First-principles data

At the GGA-PBEsol level, Al2SrTe4 (I422) shows an absolute entropy at 298.15 K of 288.47 J/(mol K).

At the GGA-PBEsol level, Sc2O2Se (P-3m1) shows an absolute entropy at 298.15 K of 104.95 J/(mol K).

At the GGA-PBEsol level, ordered Hg0.5Cd0.5S (P3m1) shows an absolute entropy at 298.15 K of 80.16 J/(mol K).

According to GGA-PBEsol, AgScSe2 (P-421m) has an absolute entropy at 298.15 K of 154.36 J/(mol K).

At the PET-OMAD-S (machine-learned potential) level, InGaSb2 (P3m1) shows an absolute entropy at 298.15 K of 170.40 J/(mol K).

At the GGA-PBEsol level, C2SiTi (R3m) shows an absolute entropy at 298.15 K of 49.20 J/(mol K).

According to r²SCAN, AlTa (P-6m2) has an absolute entropy at 298.15 K of 59.66 J/(mol K).

At the PET-OMAD-S (machine-learned potential) level, WC-type NNb (P-6m2) (at 5 GPa) shows an absolute entropy at 298.15 K of 29.88 J/(mol K). In the lab, NNb (phase not stated) at ambient pressure shows a standard entropy of 8.25 cal/(mol K) (298 K).

At the GGA-PBEsol level, AuCoO2 (R-3m) shows an absolute entropy at 298.15 K of 76.20 J/(mol K).

At the r²SCAN level, hcp K shows an absolute entropy at 298.15 K of 61.53 J/(mol K). Measurements on K (Im-3m) find a standard entropy of 64.18 J/(mol K) (298.15 K).

According to GGA-PBEsol, ordered In0.5Al0.5N (P3m1) has an absolute entropy at 298.15 K of 33.84 J/(mol K).

At the PET-OMAD-S (machine-learned potential) level, Hf2MnRh (P4/mmm) shows an absolute entropy at 298.15 K of 137.72 J/(mol K).

According to PET-OMAD-S (machine-learned potential), C11b Al2Fe has an absolute entropy at 298.15 K of 63.09 J/(mol K).

At the r²SCAN level, SbTaTi2 (P4/mmm) shows an absolute entropy at 298.15 K of 126.68 J/(mol K).

According to r²SCAN, PbAg2S2 (P-3m1) has an absolute entropy at 298.15 K of 233.30 J/(mol K).

At the GGA-PBEsol level, Al4Pt (I4/mmm) shows an absolute entropy at 298.15 K of 147.70 J/(mol K).

According to GGA-PBEsol, Al3Ta (P4/mmm) has an absolute entropy at 298.15 K of 113.68 J/(mol K).

At the r²SCAN level, BaCa2Sb2 (P-3m1) shows an absolute entropy at 298.15 K of 213.30 J/(mol K).

According to PET-OMAD-S (machine-learned potential), RbScSe2 (R-3m) has an absolute entropy at 298.15 K of 157.88 J/(mol K).

At the r²SCAN level, CaMgSe2 (R-3m) shows an absolute entropy at 298.15 K of 134.48 J/(mol K).

According to GGA-PBEsol, IrNi (P4/mmm) has an absolute entropy at 298.15 K of 65.04 J/(mol K).

According to r²SCAN, RbI (P63/mmc) has an absolute entropy at 298.15 K of 117.84 J/(mol K). As measured, RbI (Fm-3m) has a standard entropy of 118 J/(mol K) (298.15 K, evaluated compilation).

According to GGA-PBEsol, Ca2CrMoO8 (I-4m2) has an absolute entropy at 298.15 K of 258.6 J/(mol K), a zero-frequency electronic refractive index (directional average) of 1.883 and a Δn (ne − no) of 0.107.

At the PET-OMAD-S (machine-learned potential) level, ordered Ga0.5Al0.5N (R3m) shows an absolute entropy at 298.15 K of 26.86 J/(mol K).

According to GGA-PBEsol, BVO4 (I41/amd) has an absolute entropy at 298.15 K of 61.86 J/(mol K).

According to PET-OMAD-S (machine-learned potential), ordered Sn0.25Si0.75 (P-6m2) has an absolute entropy at 298.15 K of 26.40 J/(mol K).

According to PET-OMAD-S (machine-learned potential), Zn2STe (P3m1) has an absolute entropy at 298.15 K of 144.24 J/(mol K).

At the r²SCAN level, Ag2Ti (P6/mmm) shows an absolute entropy at 298.15 K of 114.78 J/(mol K).

At the PET-OMAD-S (machine-learned potential) level, InKS2 (R3m) shows an absolute entropy at 298.15 K of 136.16 J/(mol K).

At the GGA-PBEsol level, GeSiW (I4mm) shows an absolute entropy at 298.15 K of 78.90 J/(mol K).

According to PET-OMAD-S (machine-learned potential), AsBInP (P3m1) has an absolute entropy at 298.15 K of 102.12 J/(mol K).

At the GGA-PBEsol level, T2-Al2C2Mg shows an absolute entropy at 298.15 K of 70.90 J/(mol K).